DFT results

DFT-HSE06 gives KCu3O(SO4)2Cl (space group Pnma) a computed E_g of 3.62 eV.

DFT-HSE06 predicts that Rb3Ce2ScSe6 (space group C2/m) has a computed E_g of 2.79 eV.

DFT-HSE06 gives Sr2Sb3 (space group P2_1/c, monoclinic) a computed E_g of 0.46 eV.

DFT-r2SCAN predicts that V4AuGaC2 (space group P-6m2) has a computed E_g of 0.00 eV.

r²SCAN+rVV10 gives K3Sr2Cl7 (space group I4/mmm) a computed E_g of 5.00 eV.

DFT-HSE06 predicts that Ta2PdSb3 (space group P-4m2, tetragonal) has a computed E_g of 0.00 eV.

DFT-HSE06 predicts that NaYbSe2 (space group R-3m, rhombohedral) has a computed E_g of 1.50 eV. Experiment gives it a band gap of 1.9 eV (optical absorption).

DFT-r2SCAN gives Rb6RuF12 (space group R-3) a computed E_g of 0.07 eV.

DFT-HSE06 predicts that BAl2N3 (space group Cmc21) has a computed E_g of 6.09 eV.

DFT-HSE06 predicts that a randomly substituted solid solution of WSSe (space group P6_3/mmc, hexagonal) has a computed E_g of 1.54 eV. Experimentally, WSSe (P3m1) has an optical gap of 1.89 eV (film, 1 layer, 4 K, reflectance contrast and photoluminescence).

GLLB-SC gives SrPb5Te6 (space group C2/m, monoclinic) (biaxial ε_∥ = +1.5%, (001) plane) a computed E_g of 1.86 eV.

DFT-HSE06 gives Pt2InSe3 (space group P-3m1, trigonal) a computed E_g of 0.00 eV.

DFT-HSE06 gives GdSn (space group Pm-3m, cubic) a computed E_g of 0.00 eV.

DFT-HSE06 gives FeS6F2 (space group P-1, triclinic) a computed E_g of 2.43 eV.

DFT-HSE06 predicts that Pb6GeSi5 (space group P3m1, trigonal) has a computed E_g of 0.00 eV.

DFT-r2SCAN gives BaHgSe2 (space group Amm2, orthorhombic) (-1% uniaxial strain parallel to [100]) a computed E_g of 1.60 eV. Measurements on unstrained BaHgSe2 (Pmc21) find a band gap of 1.56 eV (optical diffuse reflectance spectroscopy).

DFT-HSE06 predicts that ordered In0.2Al0.8N (space group Imm2, orthorhombic) has a computed E_g of 3.42 eV. Experiment gives In0.2Al0.8N (alloy, P63mc) a band gap of 4.44 eV (film, in the basal plane, 300 K, spectroscopic ellipsometry).

DFT-HSE06 gives CaLaMgTaO6 (space group Pc, monoclinic) a computed E_g of 5.88 eV.

HSE12 gives LaPt2Ge2 (space group I4/mmm, tetragonal) (using the LaFe2Ge2 cell parameters) a computed E_g of 0.00 eV. When unstrained LaPt2Ge2 (P21/c) is measured, the band gap is 0 eV (a metal, no gap).

DFT-HSE06 gives Be2NiSiSe4 (space group I-4, tetragonal) a computed E_g of 1.12 eV.

DFT-r2SCAN gives ZrTi4Ni (space group P4/mmm, tetragonal) a computed E_g of 0.00 eV.

DFT-HSE06 predicts that K4La3CeS8 (space group R-3m, rhombohedral) has a computed E_g of 3.05 eV.

DFT-HSE06 gives ScPuS3 (space group Pnma, orthorhombic) a computed E_g of 2.30 eV.

B3LYP gives IrSe2 (space group Pnma, orthorhombic) (r²SCAN-relaxed geometry) a computed E_g of 1.07 eV. In the lab, it shows an optical gap of 1.0 eV (298 K, approximate).